A 2D form of BiCdO2Cl (No. 11) (1 layer) was studied in PBE+D3(BJ), where its cleavage energy equals 0.8 J/m². Experiment gives BiSeBr (Pnma) an optical gap of 1.5 eV (light polarised E parallel to c). Within DD-r2SCANH with spin-orbit coupling, BiSeBr (No. 62) is found to have a computed band gap of 1.7 eV. Within r²SCAN, Na2LiScSb2 (P-4m2) is found to have a density of 3.49 g/cm³ and a cohesive energy of 2.93 eV/atom. CoK2RbF6 (No. 166) (no spin) was studied in r2SCAN+U, where its formation energy equals -2.7 eV per atom. Ti3ZrN2 (No. 38) was studied in PBEsol, where its density of states within about 0.2 eV of the Fermi level equals 0.496 states/eV per atom, its shear modulus (Hill average) equals 118.5 GPa, its Young's modulus (Hill average) equals 298.8 GPa, its Drude plasma energy (mean over directions) equals 3.656 eV, its resistivity times mean free path, ρλ (mean over directions) equals 13.80 10⁻¹⁶ Ω m² and its Poisson's ratio (Hill average) equals 0.261. AlGa2InP4 (No. 121) was studied in GFN1-xTB (tight binding), where its volume equals 23 Å³ per atom. Within PET-OMAD-S (machine-learned potential), SnAuCd2 (No. 216) (remark: doubtful: the cell is unstable against strain in DFT) is found to have an elastic constant C11 of 65.52 GPa, an elastic constant C12 of 79.63 GPa and an elastic constant C44 of 3.60 GPa. Within PBEsol+DMFT at 600 K with no U on the anions, MnSrO3 (No. 221) (double counting: following, kelvin: 600) is found to have a magnetic ions' share of the states at the poorer edge of the gap by DMFT, taken as 0 if there is no gap or a wide band sets it of 49 %. Within PBEsol, AlNdTeO6 (No. 149) (remark: 4f moments left out) is found to have a magnetic moment of 0.0 μB per atom. Within r2SCAN+D4, averaged at 300 K, MoW3Se4S4 (No. 187) is found to have a mean hole mass of 0.93 mₑ. MgCu2S2 (No. 164) was studied in PBEsol, harmonic, where its lowest optical phonon at Γ (negative if imaginary) by PBEsol equals 117 cm⁻¹, its highest phonon at Γ without the LO shift by PBEsol equals 314 cm⁻¹, its lowest phonon among the waves that double the cell (negative if imaginary) by PBEsol equals 49 cm⁻¹, its most imaginary phonon (negative, or 0 if there is none) by PBEsol equals 0 cm⁻¹, its top of the phonon spectrum by PBEsol equals 361 cm⁻¹ and its mean phonon frequency by PBEsol equals 179 cm⁻¹. As measured, CuCl (F-43m) has a cohesive energy of 143 kcal/mol. As measured, CuCl (nantokite, F-43m) has a density of 4.138 g/cm³ (298 K, X-ray density). Within r²SCAN, wurtzite CuCl (No. 186) is found to have a density of 4.28 g/cm³, an energy above competing phases of 53 meV/atom and a cohesive energy of 3.15 eV/atom. In the lab, WMoS4 (alloy, P63/mmc) shows a smallest direct gap of 1.92 eV (80 K, reflectance). WMoS4 (No. 12) was studied in HSE06, where its computed smallest direct gap equals 2.119 eV. AlGaN2 (No. 156) was studied in LDA, where its volume equals 11 Å³ per atom. BeZnSeTe (P3m1) was studied in LDA, where its electron effective mass equals 0.15 electron masses. Within r2SCAN+rVV10, NbTeCl3 (No. 5) is found to have a density of 3.67 g/cm³, an energy above competing phases of 152 meV/atom and a cohesive energy of 3.82 eV/atom.